{"compound": "Fe-Ir-Zn compound FeIr2Zn", "space_group": "P4/mmm", "system": "+2% equibiaxial strain in (001)", "method": "GGA-PBEsol", "magnetic moment [μB/atom]": 0.00}
{"compound": "YCrSbO6", "space_group": "P-31c", "method": "r2SCAN+U", "magnetic moment [μB/atom]": 0.22}
{"compound": "SrN (strontium nitride)", "space_group": "C2/m", "method": "r²SCAN", "magnetic moment [μB/atom]": 0.00}
{"compound": "BiScIrO6 (bismuth scandium iridium oxide)", "space_group": "P-31c", "method": "r2SCAN+rVV10", "magnetic moment [μB/atom]": 0.00}
{"compound": "NiFe2Ti3(PO4)6", "space_group": "P1", "method": "r2SCAN+U", "magnetic moment [μB/atom]": 0.17}
{"compound": "CrFeRu2", "space_group": "Amm2", "method": "r²SCAN", "magnetic moment [μB/atom]": 0.00}
{"compound": "ordered LiIn0.5Ga0.5Se2", "space_group": "I-4", "method": "r2SCAN+rVV10", "magnetic moment [μB/atom]": 0.00}
{"compound": "CeCoC (cerium cobalt carbide)", "space_group": "P2_1/c", "method": "r²SCAN", "magnetic moment [μB/atom]": 0.33}
{"compound": "Sr-Ir-Ni-Zn compound SrIrNiZn", "system": "(11-20)-oriented film, ~8 Å thick, outermost Ir replaced by Ru", "method": "vdW-DF2", "magnetic moment [μB/atom]": 0.08}
{"compound": "BaSiP2", "space_group": "C2/c", "method": "r2SCANh", "magnetic moment [μB/atom]": 0.00}
{"compound": "AgF3 (silver fluoride)", "space_group": "Im-3", "method": "r²SCAN", "magnetic moment [μB/atom]": 0.00}
{"compound": "orthorhombic CaFeO3", "system": "(100) facet, 5.3 Å thick", "method": "r2SCAN+SOC", "magnetic moment [μB/atom]": 0.80}
{"compound": "Ca2NdRuO6 (calcium neodymium ruthenium oxide)", "space_group": "Fm-3m", "method": "r²SCAN", "remark": "doubtful: the cell isn't fully relaxed", "magnetic moment [μB/atom]": 0.27}
{"compound": "Mn-Rh-Zn compound MnRh3Zn2", "space_group": "Cmmm", "method": "r²SCAN", "magnetic moment [μB/atom]": 0.00}
{"compound": "KPuSnF6 (potassium plutonium tin fluoride)", "space_group": "P3", "method": "r2SCAN+U", "magnetic moment [μB/atom]": 0.00}
{"compound": "Fe2AlB2 MAB phase", "system": "under +1.8% shear between [100] and [001]", "method": "TASK", "magnetic moment [μB/atom]": 0.63, "expt.": "Fe2AlB2 (Cmmm): net moment 0.48 μB/atom (at 2 K, by magnetometry, on a single crystal)"}
{"compound": "Mg18Zn17SnSe18S18", "space_group": "P3m1", "method": "HSEsol", "magnetic moment [μB/atom]": 0.00}
{"compound": "Co3C", "space_group": "Pnma", "method": "r²SCAN", "magnetic moment [μB/atom]": 0.98}
{"compound": "Nb5O9 (niobium oxide)", "space_group": "P-1", "method": "r²SCAN", "magnetic moment [μB/atom]": 0.07}
{"compound": "Nb2VTe4Se2", "space_group": "P3m1", "method": "r2SCAN+rVV10", "magnetic moment [μB/atom]": 0.31}
{"compound": "YMnInO5 (yttrium manganese indium oxide)", "space_group": "P2_1/c", "method": "r2SCAN+U", "remark": "the magnetic order is undecided", "magnetic moment [μB/atom]": 0.38}
{"compound": "Hf2FeN (hafnium iron nitride)", "space_group": "P6_3/mmc", "system": "using the Hf2GaN cell parameters", "method": "HSE", "magnetic moment [μB/atom]": 0.38}
{"compound": "MgMnTeO6", "space_group": "P-31c", "method": "r2SCAN+U", "magnetic moment [μB/atom]": 0.00}
{"compound": "Rh-Cu compound RhCu3", "space_group": "Cmmm", "method": "r²SCAN", "magnetic moment [μB/atom]": 0.00}